Compound & Symmetry & System & Theory & Remark & Result & lab value \\
\hline
Sc4Ni2PdCu & R-3m & - & r2SCAN & - & calculated energy band gap 0.00 eV & - \\
LiZn(CO$_{3}$)(OH) & Pmn2$_{1}$ & Cl atom occupying an O lattice site, site 2a at 0 0.53 0.94 & r²SCAN with HSE06 band edges & - & transition level (−/+) above E$_{v}$ 4.30 eV; transition level (−/+) below E$_{c}$ 1.63 eV & - \\
La8IrPt3Te4 & R-3m & - & r²SCAN+rVV10 & - & La 5d PDOS per atom integrated over occupied states 2.0; E$_{F}$-referenced center of mass of the occupied La 5d partial DOS -2.71 eV; La 4f PDOS per atom integrated over occupied states 0.2; E$_{F}$-referenced center of mass of the occupied La 4f partial DOS -2.39 eV; Ir 5d PDOS per atom integrated over occupied states 8.1; E$_{F}$-referenced center of mass of the occupied Ir 5d partial DOS -2.56 eV & - \\
CuAsSe$_{2}$ & Pnma & Mn atom occupying a Cu lattice site, 12.5% Mn & LDA & doubtful: the moment doesn't fit the electron count, so bands are partly filled on this k-mesh & total magnetization of the cell 4.946 μ_B; largest atomic spin magnetic moment 3.972 μ_B & - \\
corundum-type Ti$_{2}$O$_{3}$ & R$\bar{3}$c & - & r2SCAN & - & average volume per atom 10.4 Å³ per atom & volume = 10.53 Å³/atom (diffraction) \\
Sn$_{2}$V & Fddd & - & r2SCAN & - & shear modulus 51 GPa; Young's modulus E 123 GPa & - \\
Ag$_{2}$NaCl$_{3}$ & Immm & - & SevenNet-l3i5 (machine-learned potential) & without LO-TO splitting & highest Γ-point phonon frequency 243 cm^-1 & - \\
PbSrGeO$_{4}$ & P2$_{1}$2$_{1}$2$_{1}$ & - & r2SCAN & - & high-frequency dielectric constant 3.97; ionic permittivity 11.8; real part of the refractive index 1.99; n$_{max}$ − n$_{min}$ 0.037; reflectivity below the band gap 0.110; electronic dipole polarizability 13.0 Å³ per formula unit & - \\
CdCu$_{2}$GeS$_{3}$Se & Cm & - & PBEsol & - & B$_{0}$ 76 GPa & - \\
PaLiCsS$_{3}$ & Cmcm & - & r²SCAN+rVV10 & - & net magnetic moment μ 0.00 Bohr magnetons per atom & - \\
GaAg$_{2}$ & Cmc2$_{1}$ & - & r2SCAN & - & Ag 4d PDOS per atom integrated over occupied states 9.8; E$_{F}$-referenced center of mass of the occupied Ag 4d partial DOS -5.29 eV; Ga 4s PDOS per atom integrated over occupied states 1.4; E$_{F}$-referenced center of mass of the occupied Ga 4s partial DOS -6.60 eV; Ga 4p PDOS per atom integrated over occupied states 2.5; E$_{F}$-referenced center of mass of the occupied Ga 4p partial DOS -3.53 eV & - \\
Fe2GeO4 & Fd-3m & - & PBEsol+DMFT at 600 K with no U on the anions, paramagnetic, at long wavelengths & - & zero-frequency electronic refractive index n(0) within DMFT 2.082 & - \\
CrGeSe$_{3}$ & P2$_{1}$/m & - & r²SCAN+rVV10 & - & Ge NQCC (absolute value) 10.9 MHz; Ge NQR frequency ν$_{NQR}$ (highest line) 1.76 MHz & - \\
C$_{10}$H$_{16}$Ag$_{2}$I$_{4}$N$_{4}$ & P$\bar{1}$ & - & r²SCAN+rVV10 & - & H 1s PDOS per atom integrated over occupied states 0.6; H 1s-band center vs. VBM (occupied states) -6.94 eV; I 5p PDOS per atom integrated over occupied states 5.6; I 5p-band center vs. VBM (occupied states) -1.43 eV & - \\
La2FeRhGe4 & Amm2 & - & r2SCAN & - & net magnetic moment μ 0.00 Bohr magnetons per atom & - \\
face-centered cubic Ag (100) deposited on cubic SrS (100) & - & - & r²SCAN+rVV10 & this method failed a lab check: work of separation & ideal work of separation (W$_{sep}$) 0.757 J/m^2 & - \\
BiSnZr & P4/nmm & - & r²SCAN+rVV10 & - & plasma frequency 4.33 eV; square root of the mean-square Fermi velocity 6.85 ×10⁵ m/s; product of resistivity and mean free path 18.8 ×10⁻¹⁶ Ω m²; minimum unscreened plasma frequency 2.45 eV; max. plasma freq. 5.01 eV; ρ$_{0λ}$ along the best axis 14.2 ×10⁻¹⁶ Ω m² & - \\
CdSrOS & P6$_{3}$mc & - & r2SCAN & - & phonon cutoff frequency 540 cm^-1; arithmetic mean of the phonon frequencies 203 cm^-1; Debye temp. (from avg. phonon frequency) 390 K; largest gap in the vibrational density of states (VDOS) 76 cm^-1; vibrational energy at 0 K 37.8 meV/atom; specific heat c$_{v}$ at 298 K 0.363 J g⁻¹ K⁻¹ & - \\
Sm2Co(SO4)2(TeO3)2 & P-1 & - & r²SCAN+U & - & Weiss temperature neglecting the 4f magnetic moments -2.8 K & - \\
NbAg$_{3}$S$_{4}$ & I$\bar{4}$3m & - & PBEsol & doubtful & mean electronic dielectric constant ε$_{∞}$ 13.69; directionally averaged long-wavelength refractive index 3.699 & - \\
AlZnCu$_{4}$TiSc & P4/mmm & - & r2SCAN & - & density of states at the Fermi level 0.35 per eV per atom & - \\
ordered Ba$_{0.5}$Sr$_{0.5}$As & P$\bar{6}$2m & - & r²SCAN+rVV10 & - & Ba 5p PDOS per atom integrated over occupied states 6.0; Ba 5p-band center vs. VBM (occupied states) -12.97 eV; As 4s PDOS per atom integrated over occupied states 1.8; As 4s-band center vs. VBM (occupied states) -9.65 eV; As 4p PDOS per atom integrated over occupied states 4.5; As 4p-band center vs. VBM (occupied states) -1.64 eV & - \\
GeO & Pca2$_{1}$ & 2D form, 2 layers & rVV10 & - & energy of cleavage 0.39 J/m^2 & - \\
CaScO$_{5}$As & C2/c & - & r2SCAN & - & calculated energy band gap 3.68 eV & - \\